Task: estimate the r2SCAN meta-GGA result for rhombohedral LuCu3S3 in R-3, #148.
Answer: field gradient Vzz (Lu) 1.61 ×10²¹ V/m², field gradient's asymmetry (Lu) 0.00, quadrupole coupling size (Lu) 136 MHz, highest NQR line (Lu) 29.1 MHz, field gradient Vzz (Cu) 1.18 ×10²¹ V/m² and field gradient's asymmetry (Cu) 0.65

Task: estimate the r2SCAN meta-GGA result for PtAlO2 in R-3m.
Answer: density of states within about 0.2 eV of the Fermi level 0.128 states/eV per atom

Task: estimate the r2SCAN+SOC result for tetragonal SrTe2 in I4/mcm, #140.
Answer: valence spin splitting 0.00 meV, valence spin splitting coefficient α 0.00 eV Å, conduction spin splitting 0.00 meV and conduction spin splitting coefficient α 0.00 eV Å

Q: What does r2SCAN with HSE06 band edges give for interstitial H in cubic BaZrO3 in Pm-3m?
A: The transition level above valence band (+1/-1) is 3.90 eV and the transition level below conduction band (+1/-1) is 0.79 eV.

Task: estimate the r2SCAN+rVV10 result for orthorhombic ordered Rb2AgSb0.5As0.5 in Amm2, #38.
Answer: elastic constant (C11) 29.0 GPa, elastic constant (C12) 7.0 GPa, elastic constant (C13) 20.8 GPa, elastic constant (C22) 42.4 GPa, elastic constant (C23) 10.8 GPa and elastic constant (C33) 37.0 GPa

Task: estimate the HSE06 hybrid DFT result for Ba2EuSbO6 in Fm-3m.
Answer: calculated band gap 3.6 eV

Q: What does r2SCAN meta-GGA give for tetragonal CaIr2Ga2 in P4/nmm, #129 (remark: metallic, and in good metals electrons carry most of the heat)?
A: The bulk over shear modulus is 3.77, the longitudinal sound speed is 4.18 km/s, the transverse sound speed is 1.85 km/s, the mean sound speed is 2.09 km/s, the Debye temperature is 237 K and the minimum lattice thermal conductivity is 0.63 W/(m K).

Task: estimate the HSE06 hybrid DFT result for tetragonal Ra2AuInO4 in P4/mmm, #123 (+1.5% biaxial strain parallel to (110)) (remark: without LO-TO splitting).
Answer: highest zone-center phonon frequency 610 cm⁻¹

Q: What does r2SCAN meta-GGA give for the V_As^{×} defect in tetragonal AgAl3As2Se2 in P-4m2, #115 (As-rich)?
A: The unrelaxed formation energy is 5.10 eV and the change of net moment is 1 μB.

Task: estimate the r2SCAN+rVV10 result for ZrCl4 in Pca21.
Answer: calculated non-polar reference's band gap 4.02 eV

Q: What does r2SCAN with HSE06 band edges give for the K_Ra defect in orthorhombic Ra2B5O9I in Pnn2, #34 (4c (0.22, 0.55, 0.15)) (remark: further charges may be stable)?
A: The zero phonon line (electron capture at charge 0) is 3.95 eV, the relaxation energy (electron capture at charge 0) is 1.43 eV, the mean phonon energy (electron capture at charge 0) is 107 meV, the classical barrier to nonradiative capture (electron capture at charge 0) is 1.11 eV, the emission peak if radiative (electron capture at charge 0) is 2.52 eV and the emission width at 300 K (electron capture at charge 0) is 0.94 eV.

Task: estimate the r2SCAN meta-GGA result for the (10-11) surface of LaNi2Si in R-3m (ending in half a plane of Si over Ni).
Answer: outer atoms move out from slab middle (Si) -0.39 Å

Q: What does r2SCAN meta-GGA give for monoclinic BaPt2As2 in P21/m, #11?
A: The states at the Fermi level is 0.56 per eV per atom.

Task: estimate the r2SCAN+SOC result for monoclinic C12H16CdK2N12O16 in C2/m, #12.
Answer: r2SCAN gap with the coupling 5.07 eV

Q: What does r2SCAN meta-GGA give for tetragonal ordered TiPdAgIn0.5Al0.5 in P-4m2, #115?
A: The log moment slope with log volume is 17.6 and the hydrostatic bulk modulus is 135 GPa.

Task: estimate the r2SCAN+rVV10 result for rhombohedral ordered PtTe0.5Se0.5 in R3m, #160.
Answer: states at Fermi level with spin-orbit coupling 0.49 per eV per atom

Task: estimate the HSE06 hybrid DFT result for tetragonal Ta4Os2NiPdSn4 in I-4, #82 (+3% biaxial strain parallel to (001)).
Answer: calculated smallest direct gap 1.234 eV, energy relative to the unstrained cell 29.62 meV/atom and mean in-plane stress, positive in tension 7.975 GPa

Task: estimate the HSE06 hybrid DFT result for cubic Y3Au3Sb4 in I-43d, #220.
Answer: calculated band gap 1.0 eV

Q: What does r2SCAN meta-GGA give for trigonal Sr2(CN2)F2 in P-3m1, #164?
A: The highest phonon frequency is 2185 cm-1, the highest longitudinal phonon frequency at gamma is 2185 cm-1, the mean phonon frequency is 389 cm-1, the Debye temperature of the mean phonon frequency is 745 K, the widest phonon gap is 726 cm-1 and the zero point energy is 72.3 meV/atom.

Q: What does r2SCAN+SOC give for monoclinic In3SeS in P2/m, #10?
A: The density of states within about 0.2 eV of the Fermi level is 0.192 states/eV per atom.

Task: estimate the r2SCAN+rVV10 result for monoclinic Rb2Pm2HfSe6 in C2/m, #12 (remark: 4f levels left out).
Answer: energy above hull 19 meV/atom, density 5.20 g/cm³ and formation energy with spin-orbit coupling -1.872 eV/atom

Task: estimate the r2SCAN meta-GGA result for cubic Ca6Al2NF in Fm-3m, #225.
Answer: field gradient Vzz (F) 0.00 ×10²¹ V/m²

Task: estimate the MACE-MPA-0 (machine-learned potential) result for orthorhombic W2Si3C5 in Imm2, #44 (uniaxial strain ε = +1.5% along [010]).
Answer: volume 12 Å³ per atom

Task: estimate the r2SCAN+rVV10 result for monoclinic FrBaPSe4 in P21/m, #11.
Answer: field gradient Vzz (P) 1.24 ×10²¹ V/m² and field gradient's asymmetry (P) 0.39

As measured, C6H10BF4N3O2 (P21) has a volume of 8.96 Å³/atom (293 K, diffraction).
Q: What does r2SCAN+rVV10 give for monoclinic C6H10BF4N3O2 in P21, #4?
A: The volume is 8 Å³ per atom.

Q: What does r2SCAN+SOC give for negative charge carriers (e⁻) in monoclinic calcium aluminum silicon nitride in P21, #4?
A: The Seebeck coefficient at 600 K (doping 1e+18 per cm³) is -612 μV/K, the Seebeck coefficient at 600 K (doping 1e+19 per cm³) is -414 μV/K, the Seebeck coefficient at 600 K (doping 1e+20 per cm³) is -222 μV/K and the Seebeck coefficient at 600 K (doping 1e+21 per cm³) is -75 μV/K.

Q: What does r2SCAN+SOC give for orthorhombic Sr4N2S in Cmcm, #63 (remark: The undoped crystal's own electrons and holes change the coefficient by 10 μV/K or more up to 10¹⁹ per cm³ at 900 K, and the second set's often at heavier doping and lower temperature too. Those values, of which some even have their sign reversed, hang on the gap, and on giving electrons and holes the same relaxation time. r2SCAN usually makes a gap too narrow. HSE06 gives these bands a gap of 1.32 eV)?
A: The undoped carriers of each sign (600 K) is 1.4e+16 per cm³ and the undoped carriers of each sign (900 K) is 5.5e+17 per cm³.

Task: estimate the HSE06 hybrid DFT result for trigonal BaZnBe2(BO3)2F2 in P-3, #147.
Answer: calculated least direct gap 7.54 eV and calculated band gap with spin-orbit coupling 7.27 eV

Task: estimate the r2SCAN+SOC result for C5H8N2O4S in P21/c.
Answer: valence spin splitting 0.00 meV, valence spin splitting coefficient α 0.00 eV Å, conduction spin splitting 0.00 meV and conduction spin splitting coefficient α 0.00 eV Å

Task: estimate the r2SCAN+rVV10 shifted to the HSE06 gap result for monoclinic Cs3Sm2DySe6 in C2/m, #12.
Answer: refractive index at long wavelengths 2.29, electronic permittivity 5.24, refractive index at 589 nm 2.44, birefringence at long wavelengths 0.081, birefringence at 589 nm 0.115 and Abbe number 10

Q: What does r2SCAN+rVV10 shifted to the HSE06 gap give for LiPbI3 in P21/m?
A: The onset of direct absorption at 1 per μm is 3.46 eV, the calculated onset above band gap is 0.11 eV, the onset of direct absorption at 10 per μm is 3.92 eV, the direct absorption at 589 nm is 0.00 per μm and the efficiency of an ideal solar cell 0.5 μm thick by direct absorption is 1.3 %.

Q: What does r2SCAN+rVV10 give for cubic elpasolite Cs2KInCl6?
A: The energy above hull is 0.0 meV/atom, the cohesive energy is 3.36 eV/atom and the density is 3.28 g/cm³.